Calculated properties

Task: estimate the r2SCAN+DMFT at 600 K with a fixed double counting result for cubic Cr3CoNiGeC [No. 216] (double counting: fixed, bands: r2scan, kelvin: 600).
Answer: magnetic ions' share of the states at the poorer edge of the gap by DMFT, taken as 0 if there is no gap or a wide band sets it 0.00 % and electronic heat capacity coefficient by DMFT 39.9 mJ/(mol K²)

Task: estimate the r2SCAN+DMFT at 600 K with a fixed double counting result for monoclinic Mn2Fe3Al4 [No. 12] (double counting: fixed, bands: r2scan, kelvin: 600).
Answer: magnetic ions' share of the states at the poorer edge of the gap by DMFT, taken as 0 if there is no gap or a wide band sets it 0.00 % and electronic heat capacity coefficient by DMFT 46.53 mJ/(mol K²)

Q: What does PBEsol+DMFT at 600 K with a fixed double counting give for theta-Ni2Si [P63/mmc]?
A: The magnetic ions' share of the states at the poorer edge of the gap by DMFT, taken as 0 if there is no gap or a wide band sets it is 0.00 % and the electronic heat capacity coefficient by DMFT is 4.98 mJ/(mol K²).

Task: estimate the r2SCAN+DMFT at 600 K with a fixed double counting result for rhombohedral Cr3NiGe4 [No. 146] (double counting: fixed, bands: r2scan, kelvin: 600).
Answer: magnetic ions' share of the states at the poorer edge of the gap by DMFT, taken as 0 if there is no gap or a wide band sets it 0.00 % and electronic heat capacity coefficient by DMFT 40.8 mJ/(mol K²)

Task: estimate the PBEsol+DMFT at 600 K with a fixed double counting result for tetragonal Fe5GeB2 [No. 140].
Answer: magnetic ions' share of the states at the poorer edge of the gap by DMFT, taken as 0 if there is no gap or a wide band sets it 0.00 % and electronic heat capacity coefficient by DMFT 120.8 mJ/(mol K²)

Q: What does PBEsol+DMFT at 600 K with a fixed double counting give for orthorhombic MgNi2P4 [No. 70]?
A: The magnetic ions' share of the states at the poorer edge of the gap by DMFT, taken as 0 if there is no gap or a wide band sets it is 0.00 % and the electronic heat capacity coefficient by DMFT is 9.66 mJ/(mol K²).

Task: estimate the PBEsol+DMFT at 600 K with a fixed double counting result for Sc6Ni2Rh [Immm].
Answer: magnetic ions' share of the states at the poorer edge of the gap by DMFT, taken as 0 if there is no gap or a wide band sets it 0.00 % and electronic heat capacity coefficient by DMFT 21.96 mJ/(mol K²)

Task: estimate the PBEsol+DMFT at 600 K with a fixed double counting result for hexagonal Ti3Co3GaGe2 [No. 189] (double counting: fixed, bands: pbesol, kelvin: 600).
Answer: magnetic ions' share of the states at the poorer edge of the gap by DMFT, taken as 0 if there is no gap or a wide band sets it 0.00 % and electronic heat capacity coefficient by DMFT 38.7 mJ/(mol K²)

Q: What does r2SCAN+DMFT at 600 K with a fixed double counting give for Y12MgCo5 [Immm]?
A: The magnetic ions' share of the states at the poorer edge of the gap by DMFT, taken as 0 if there is no gap or a wide band sets it is 0.00 % and the electronic heat capacity coefficient by DMFT is 42.8 mJ/(mol K²).

Q: What does PBEsol+DMFT at 600 K with a fixed double counting give for tetragonal Ti4PdCu [No. 123] (double counting: fixed, bands: pbesol, kelvin: 600)?
A: The magnetic ions' share of the states at the poorer edge of the gap by DMFT, taken as 0 if there is no gap or a wide band sets it is 0.00 % and the electronic heat capacity coefficient by DMFT is 6.72 mJ/(mol K²).

Q: What does r2SCAN+DMFT at 600 K with a fixed double counting give for tetragonal Ti2VMn2C2 [No. 139] (double counting: fixed, bands: r2scan, kelvin: 600)?
A: The magnetic ions' share of the states at the poorer edge of the gap by DMFT, taken as 0 if there is no gap or a wide band sets it is 0.00 % and the electronic heat capacity coefficient by DMFT is 22.4 mJ/(mol K²).

Q: What does r2SCAN+DMFT at 600 K with a fixed double counting give for monoclinic NbV5C3 [No. 12]?
A: The magnetic ions' share of the states at the poorer edge of the gap by DMFT, taken as 0 if there is no gap or a wide band sets it is 0.00 % and the electronic heat capacity coefficient by DMFT is 16.2 mJ/(mol K²).

Task: estimate the PBEsol+DMFT at 600 K with a fixed double counting result for rhombohedral Ti5Mn4 [No. 148] (double counting: fixed, bands: pbesol, kelvin: 600).
Answer: magnetic ions' share of the states at the poorer edge of the gap by DMFT, taken as 0 if there is no gap or a wide band sets it 0.00 % and electronic heat capacity coefficient by DMFT 47.7 mJ/(mol K²)

Task: estimate the PBEsol+DMFT at 600 K with a fixed double counting result for cubic Mg3Co2Zn [No. 227] (double counting: fixed, bands: pbesol, kelvin: 600).
Answer: magnetic ions' share of the states at the poorer edge of the gap by DMFT, taken as 0 if there is no gap or a wide band sets it 0.00 % and electronic heat capacity coefficient by DMFT 18.6 mJ/(mol K²)

Q: What does r2SCAN+DMFT at 600 K with a fixed double counting give for orthorhombic Mn6SiB2 [No. 71]?
A: The magnetic ions' share of the states at the poorer edge of the gap by DMFT, taken as 0 if there is no gap or a wide band sets it is 0.00 % and the electronic heat capacity coefficient by DMFT is 66.6 mJ/(mol K²).

Q: What does r2SCAN+DMFT at 600 K with a fixed double counting give for tetragonal Ti4MnInGa2 [No. 123] (double counting: fixed, bands: r2scan, kelvin: 600)?
A: The magnetic ions' share of the states at the poorer edge of the gap by DMFT, taken as 0 if there is no gap or a wide band sets it is 0.00 % and the electronic heat capacity coefficient by DMFT is 36.8 mJ/(mol K²).

Task: estimate the PBEsol+DMFT at 600 K with a fixed double counting result for Fe3C-type Pd3Si.
Answer: magnetic ions' share of the states at the poorer edge of the gap by DMFT, taken as 0 if there is no gap or a wide band sets it 0.00 % and electronic heat capacity coefficient by DMFT 1.528 mJ/(mol K²)

Task: estimate the PBEsol+DMFT at 600 K with a fixed double counting result for ThCr2Si2-type BaCo2As2.
Answer: magnetic ions' share of the states at the poorer edge of the gap by DMFT, taken as 0 if there is no gap or a wide band sets it 0.00 % and electronic heat capacity coefficient by DMFT 26.35 mJ/(mol K²)
When BaCo2As2 (I4/mmm) is measured, the Sommerfeld coefficient is 44.4 mJ/(mol K²) (below 10 K, by relaxation calorimetry, on a single crystal).

Q: What does r2SCAN+DMFT at 600 K with a fixed double counting give for hexagonal ZrTi3Nb2Mn12 [No. 189] (double counting: fixed, bands: r2scan, kelvin: 600)?
A: The magnetic ions' share of the states at the poorer edge of the gap by DMFT, taken as 0 if there is no gap or a wide band sets it is 0.00 % and the electronic heat capacity coefficient by DMFT is 137 mJ/(mol K²).

Q: What does PBEsol+DMFT at 600 K with a fixed double counting give for rhombohedral Sc4Fe2NiBe [No. 166] (double counting: fixed, bands: pbesol, kelvin: 600)?
A: The magnetic ions' share of the states at the poorer edge of the gap by DMFT, taken as 0 if there is no gap or a wide band sets it is 0.00 % and the electronic heat capacity coefficient by DMFT is 32.8 mJ/(mol K²).

Task: estimate the PBEsol+DMFT at 600 K with a fixed double counting result for cubic Mo3Mn3C [No. 227] (double counting: fixed, bands: pbesol, kelvin: 600).
Answer: magnetic ions' share of the states at the poorer edge of the gap by DMFT, taken as 0 if there is no gap or a wide band sets it 0.00 % and electronic heat capacity coefficient by DMFT 30.8 mJ/(mol K²)

Q: What does PBEsol+DMFT at 600 K with a fixed double counting give for trigonal TaVC [No. 156]?
A: The magnetic ions' share of the states at the poorer edge of the gap by DMFT, taken as 0 if there is no gap or a wide band sets it is 0.00 % and the electronic heat capacity coefficient by DMFT is 2.4 mJ/(mol K²).

Task: estimate the PBEsol+DMFT at 600 K with a fixed double counting result for rhombohedral Ni3BeSi4 [No. 166] (double counting: fixed, bands: pbesol, kelvin: 600).
Answer: magnetic ions' share of the states at the poorer edge of the gap by DMFT, taken as 0 if there is no gap or a wide band sets it 0.00 % and electronic heat capacity coefficient by DMFT 4.0 mJ/(mol K²)

Task: estimate the PBEsol+DMFT at 600 K with a fixed double counting result for orthorhombic ScFeP [No. 62].
Answer: magnetic ions' share of the states at the poorer edge of the gap by DMFT, taken as 0 if there is no gap or a wide band sets it 0.00 % and electronic heat capacity coefficient by DMFT 33.0 mJ/(mol K²)

Q: What does PBEsol+DMFT at 600 K with a fixed double counting give for Ti2Mn3Si [P63/mmc] (double counting: fixed, bands: pbesol, kelvin: 600)?
A: The magnetic ions' share of the states at the poorer edge of the gap by DMFT, taken as 0 if there is no gap or a wide band sets it is 0.00 % and the electronic heat capacity coefficient by DMFT is 27.6 mJ/(mol K²).

Task: estimate the PBEsol+DMFT at 600 K with a fixed double counting result for Ti4MoC4 [I4/m].
Answer: magnetic ions' share of the states at the poorer edge of the gap by DMFT, taken as 0 if there is no gap or a wide band sets it 0.00 % and electronic heat capacity coefficient by DMFT 10.53 mJ/(mol K²)

Task: estimate the PBEsol+DMFT at 600 K with a fixed double counting result for D019 Ti3In.
Answer: magnetic ions' share of the states at the poorer edge of the gap by DMFT, taken as 0 if there is no gap or a wide band sets it 0.00 % and electronic heat capacity coefficient by DMFT 11.48 mJ/(mol K²)

Task: estimate the r2SCAN+DMFT at 600 K with a fixed double counting result for orthorhombic Ti2BC [No. 63].
Answer: magnetic ions' share of the states at the poorer edge of the gap by DMFT, taken as 0 if there is no gap or a wide band sets it 0.00 % and electronic heat capacity coefficient by DMFT 3.48 mJ/(mol K²)

Q: What does r2SCAN+DMFT at 600 K with a fixed double counting give for orthorhombic GdCoAl4 [No. 63] (double counting: fixed, bands: r2scan, kelvin: 600)?
A: The magnetic ions' share of the states at the poorer edge of the gap by DMFT, taken as 0 if there is no gap or a wide band sets it is 0.00 % and the electronic heat capacity coefficient by DMFT is 5.16 mJ/(mol K²).

Task: estimate the PBEsol+DMFT at 600 K result for NaBaV2O5 [P4/mmm] (double counting: following, bands: pbesol, kelvin: 600).
Answer: magnetic ions' share of the states at the poorer edge of the gap by DMFT, taken as 0 if there is no gap or a wide band sets it 0.00 % and electronic heat capacity coefficient by DMFT 28.8 mJ/(mol K²)

Task: estimate the r2SCAN+DMFT at 600 K with a fixed double counting result for tetragonal HoPt5Si [No. 123] (remark: 4f levels left out).
Answer: magnetic ions' share of the states at the poorer edge of the gap by DMFT, taken as 0 if there is no gap or a wide band sets it 0.00 % and electronic heat capacity coefficient by DMFT 3.038 mJ/(mol K²)

Q: What does r2SCAN+DMFT at 600 K with a fixed double counting give for orthorhombic YCoIn2 [No. 74]?
A: The magnetic ions' share of the states at the poorer edge of the gap by DMFT, taken as 0 if there is no gap or a wide band sets it is 0.00 % and the electronic heat capacity coefficient by DMFT is 27.6 mJ/(mol K²).